First-principles data

YBi₂Cu₃O₆ in C2/m | HSE | V/N 16.5 Å³/atom
La₃Rh₄Bi₂Sb₂ in P3̄m1 | r²SCAN | V/N 24.2 Å³/atom
NaIn₂I₂Cl in C2/c | GGA-PBEsol | V/N 32.0 Å³/atom
FeCo3Zn4 in P4/mmm, +3% biaxial strain in the (001) plane | r²SCAN | V/N 12.5 Å³/atom
Ca₃AgGa₃Sn₂ in P6̄2m | r²SCAN | V/N 23.4 Å³/atom
Ca₂NiPt₄Ge₃ in P4̄m2 | r²SCAN | V/N 18.0 Å³/atom
In₂GaAs₂Sb in P3̄m1 | PET-OMat-S (machine-learned potential) | V/N 23.9 Å³/atom
PbLaS₂F in P4/nmm | GGA-PBEsol | V/N 23.4 Å³/atom
Co₃RhSe₈ in C2/m | r2SCAN+rVV10 | V/N 18.2 Å³/atom
Sc6Ag2Al in Immm | r²SCAN | V/N 22.1 Å³/atom
CsCuZrSe₃ in Cmcm | r²SCAN | V/N 27.1 Å³/atom [experiment: volume = 26.32 Å³/atom (153 K, diffraction)]
Zr₂Ni₆Zn in C2/m | r²SCAN | V/N 13.0 Å³/atom